With DFT-r2SCAN, we obtain for TiOsP [P-62m] an energy above hull (E_hull) of 19 meV per atom, an atomisation energy per atom of 6.31 eV per atom, a D(EF) of 0.80 per eV per atom, a band-structure Sommerfeld coefficient γ_band of 5.67 mJ/(mol K²), a mass density of 10.77 g/cm3 and an E_form (SOC) of -0.901 eV per atom.

With DFT-r2SCAN, we obtain for RhCu2Zn6 [C2/m] an energy above hull (E_hull) of 78 meV per atom, an atomisation energy per atom of 2.61 eV per atom, a D(EF) of 0.26 per eV per atom, a band-structure Sommerfeld coefficient γ_band of 5.49 mJ/(mol K²) and a mass density of 8.72 g/cm3.

With DFT-r2SCAN, we obtain for Cu2ScZn10 [Fmmm, No. 69] an energy above hull (E_hull) of 8 meV per atom, an atomisation energy per atom of 2.23 eV per atom, a D(EF) of 0.35 per eV per atom, a band-structure Sommerfeld coefficient γ_band of 10.7 mJ/(mol K²) and a mass density of 7.41 g/cm3.

With PBEsol+DMFT, we obtain for CoSi2Zr2 [Immm, No. 71] an electronic specific-heat coefficient γ of 8.050 mJ/(mol K²).

Calculations on Bi3Ca6O2 [I4/mmm, No. 139] with r2SCAN+rVV10 yield an energy above hull (E_hull) of 84 meV per atom, an atomisation energy per atom of 4.22 eV per atom, a D(EF) of 0.39 per eV per atom, a band-structure Sommerfeld coefficient γ_band of 10.1 mJ/(mol K²), a mass density of 5.27 g/cm3 and an E_form (SOC) of -1.812 eV per atom.

With DFT-r2SCAN, we obtain for Cu3F8Rh [C222, No. 21] an energy above hull (E_hull) of 128 meV per atom, an atomisation energy per atom of 3.66 eV per atom, a D(EF) of 0.23 per eV per atom, a band-structure Sommerfeld coefficient γ_band of 6.6 mJ/(mol K²) and a mass density of 4.72 g/cm3.

Calculations on AgIn [P21/m] with DFT-r2SCAN yield an energy above hull (E_hull) of 41 meV per atom, an atomisation energy per atom of 2.65 eV per atom, a D(EF) of 0.27 per eV per atom, a band-structure Sommerfeld coefficient γ_band of 1.30 mJ/(mol K²) and a mass density of 8.83 g/cm3.

With DFT-r2SCAN, we obtain for Co3NiSi4 [R3, No. 146] a third-law entropy at 298.15 K of 167.52 J/(mol K).

Calculations on BaLa3Ru [C2/m, No. 12] with DFT-r2SCAN yield an energy above hull (E_hull) of 77 meV per atom, an atomisation energy per atom of 4.17 eV per atom, a D(EF) of 1.23 per eV per atom, a band-structure Sommerfeld coefficient γ_band of 14.45 mJ/(mol K²) and a mass density of 5.53 g/cm3.

With r2SCAN, harmonic, we obtain for NiZn2 [Cmcm, No. 63] an upper-to-lower edge frequency ratio of the lowest phonon band gap (r2SCAN, 1 if no gap) of 1, a r2SCAN ZPE of 30.2 meV per atom and a harmonic vibrational entropy at 298 K from r2SCAN of 99.6 J/(mol K).

With DFT-r2SCAN, we obtain for AuIn2Zr [P4/mmm, No. 123] an energy above hull (E_hull) of 39 meV per atom, an atomisation energy per atom of 3.93 eV per atom, a D(EF) of 0.39 per eV per atom, a band-structure Sommerfeld coefficient γ_band of 3.72 mJ/(mol K²), a mass density of 10.45 g/cm3 and an E_form (SOC) of -0.459 eV per atom.

With DFT-r2SCAN, we obtain for Au6Ba2GeNi [R-3m, No. 166] an energy above hull (E_hull) of 91 meV per atom, an atomisation energy per atom of 3.80 eV per atom, a D(EF) of 0.38 per eV per atom, a band-structure Sommerfeld coefficient γ_band of 9.0 mJ/(mol K²), a mass density of 11.07 g/cm3 and an E_form (SOC) of -0.480 eV per atom.

Calculations on HgSnSe [P3m1] with r2SCAN+rVV10 yield an energy above hull (E_hull) of 82 meV per atom, an atomisation energy per atom of 2.54 eV per atom, a D(EF) of 0.13 per eV per atom, a band-structure Sommerfeld coefficient γ_band of 0.90 mJ/(mol K²), a mass density of 8.02 g/cm3 and an E_form (SOC) of -0.223 eV per atom.

With DFT-r2SCAN, we obtain for Ge2O7Y2 [P43212, No. 96] a V(300 K) of 13.19 Å³ per atom, a theoretical density at a temperature of 300 K of 4.98 g/cm3, a static-lattice bulk modulus of 148 GPa, an inverse compressibility at 0 K of 145 GPa, an inverse compressibility at 300 K of 144 GPa and a heat capacity Cp at 300 K of 207 J/(mol K). In the lab, it shows a volume of 13.02 Å³/atom (diffraction).

Calculations on FHo4Na5O16Si4 [I-4, No. 82] with DFT-r2SCAN yield an isochoric molar heat capacity at 50 K of 93 J/(mol K), an isochoric molar heat capacity at 100 K of 255 J/(mol K), an isochoric molar heat capacity at 200 K of 450 J/(mol K), an isochoric molar heat capacity at 298 K of 552 J/(mol K), an isochoric molar heat capacity at 600 K of 678 J/(mol K) and an isochoric molar heat capacity at 1000 K of 720 J/(mol K).

Calculations on AlAsO4 [I-4] with harmonic phonons in HSE06 (as a correction to r2SCAN's) yield a HSE06 vibrational entropy S_vib at 298 K of 105.6 J/(mol K), a HSE06 harmonic constant-volume heat capacity CV at 298 K of 99.0 J/(mol K), a HSE06 ratio of the top to the bottom of the first phonon gap (1 if gapless) of 1.05, a maximum HSE06 phonon frequency at Γ (no NAC) of 1012 cm-1, a largest imaginary phonon frequency (HSE06, given as negative, 0 if none) of 0 cm-1 and a lowest HSE06 optical phonon frequency at Γ (negative if imaginary) of 131 cm-1.